With rev-vdW-DF2, we obtain for monoclinic ordered GeS$_{0.5}$Se$_{0.5}$ in P2$_1$/m ((001) biaxial strain, ε = +1.2%) a computed lowest direct band-gap energy E$_{dir}$ of 1.095 eV. Experimentally, unstrained GeS0.5Se0.5 (alloy, Pnma) has a smallest direct gap of 1.38 eV (polarised absorption and photoreflectance). Calculations on rhombohedral InNaSe$_2$ in R$\bar{3}$m ((0001) biaxial strain, ε = +2.4%) with GGA-PBE yield a computed lowest direct band-gap energy E$_{dir}$ of 1.208 eV. Calculations on cadmium telluride (uniaxial [110] strain of +1.6%) with HSE06 hybrid DFT yield a computed lowest direct band-gap energy E$_{dir}$ of 1.510 eV. Experiment gives unstrained CdTe (sphalerite, F-43m) a band gap of 1.5 eV (at Γ). Calculations on tetragonal ordered In$_{0.75}$Al$_{0.25}$P in P$\bar{4}$m2 with r2SCAN meta-GGA yield a computed lowest direct band-gap energy E$_{dir}$ of 1.574 eV. Experimentally, In0.75Al0.25P (alloy, P63mc) has a band gap of 2.05 eV (nanostructure, 300 K, cathodoluminescence). Calculations on beta-silver(I) iodide in P6$_3$mc with DFT-LDA yield a computed lowest direct band-gap energy E$_{dir}$ of 1.076 eV. Experimentally, AgI (P63mc) has a band gap of 2.8 eV. Calculations on PtS in P42/mmc (-1% biaxial strain in the (001) plane) with GGA-PBEsol yield a computed lowest direct band-gap energy E$_{dir}$ of 0.488 eV. As measured, unstrained PtS (P42/mmc) has an optical gap of 0.8 eV (298 K). With GGA-PBE, we obtain for tetragonal MgLiRbF$_4$ in P4/mmm a computed lowest direct band-gap energy E$_{dir}$ of 5.697 eV. With TASK, we obtain for cubic PtYP in F$\bar{4}$3m a computed lowest direct band-gap energy E$_{dir}$ of 0.182 eV. Calculations on cubic BAs in F-43m (+0.8% uniaxial strain along [001]) with GW (G0W0@PBE) yield a computed lowest direct band-gap energy E$_{dir}$ of 4.057 eV. Experimentally, unstrained BAs (zinc blende, F-43m) has a smallest direct gap of 4.12 eV (300 K, spectroscopic ellipsometry). With HSE06@PBE, we obtain for the rhombohedral ordered KCl$_{0.5}$I$_{0.5}$ (11$\bar{2}$0) surface in R$\bar{3}$m (4.5 Å slab) a computed lowest direct band-gap energy E$_{dir}$ of 4.885 eV. With GW (G0W0@PBE), we obtain for hexagonal boron nitride in P$\bar{6}$m2 a computed lowest direct band-gap energy E$_{dir}$ of 6.121 eV. When BN (hexagonal (layered), P63/mmc) is measured, the smallest direct gap is 6.42 eV (film, 300 K, photocurrent excitation spectroscopy). Calculations on LuAl3O6 in R3 with HSE06@PBE yield a computed lowest direct band-gap energy E$_{dir}$ of 6.806 eV. Calculations on trigonal ordered Ga$_{0.5}$Al$_{0.5}$Sb in P3m1 with WC (remark: doubtful: the gap is so narrow that the bands may be crossed or inverted) yield a computed lowest direct band-gap energy E$_{dir}$ of 0.141 eV. Calculations on trigonal ordered Mg$_{0.5}$Cd$_{0.5}$S in P3m1 (uniaxial [0001] strain of -1.5%) with PBE0@PBE yield a computed lowest direct band-gap energy E$_{dir}$ of 3.732 eV. Calculations on zinc-blende boron phosphide in F$\bar{4}$3m with TPSS yield a computed lowest direct band-gap energy E$_{dir}$ of 3.699 eV. Experiment gives BP (F-43m) a smallest direct gap of 4.25 eV (film, photo- and electroreflectance). Calculations on fluorite CdF2 in Fm-3m with HSE06@PBE yield a computed lowest direct band-gap energy E$_{dir}$ of 5.615 eV. As measured, it has a smallest direct gap of 8.4 eV. With PBE0, we obtain for rock-salt strontium selenide (at a pressure of 2 GPa) a computed lowest direct band-gap energy E$_{dir}$ of 4.721 eV. As measured, SrSe (NaCl structure, Fm-3m) at ambient pressure has a smallest direct gap of 4.47 eV (2 K, at X). Calculations on orthorhombic ordered In$_{0.75}$Ga$_{0.25}$As in Amm2 (at a pressure of 8 GPa) with GGA-PBE (remark: doubtful: the gap is so narrow that the bands may be crossed or inverted) yield a computed lowest direct band-gap energy E$_{dir}$ of 0.017 eV. When In0.75Ga0.25As (alloy, F-43m) at ambient pressure is measured, the band gap is 0.57 eV (13 K, photoluminescence). With DFT-LDA, we obtain for trigonal ordered GaP$_{0.5}$As$_{0.5}$ in P3m1 (under uniaxial strain of +1.6% in the [0001] direction, other dimensions fixed) a computed lowest direct band-gap energy E$_{dir}$ of 0.734 eV. In experiments on GaP0.5As0.5 (alloy, F-43m), the smallest direct gap is 2.04 eV (polycrystal, 1e+17 carriers per cm³, 300 K, electroreflectance). With GW (G0W0@PBE), we obtain for cristobalite-type boron phosphate in I$\bar{4}$ ((001) biaxial strain, ε = +2.25%) a computed lowest direct band-gap energy E$_{dir}$ of 10.62 eV. Calculations on zinc-blende Si$_{0.5}$Ge$_{0.5}$ (at a pressure of 2 GPa) with GFN1-xTB (tight binding) yield a computed lowest direct band-gap energy E$_{dir}$ of 1.847 eV. Calculations on half-Heusler NiTiGe in F$\bar{4}$3m (at a pressure of 6 GPa) with r2SCAN meta-GGA yield a computed lowest direct band-gap energy E$_{dir}$ of 1.671 eV. Calculations on antifluorite sodium telluride (at a pressure of 4.5 GPa) with PW91 yield a computed lowest direct band-gap energy E$_{dir}$ of 2.516 eV. With HSE06@PBE, we obtain for orthorhombic In$_2$RbCsBrCl$_5$ in Imm2 a computed lowest direct band-gap energy E$_{dir}$ of 2.405 eV.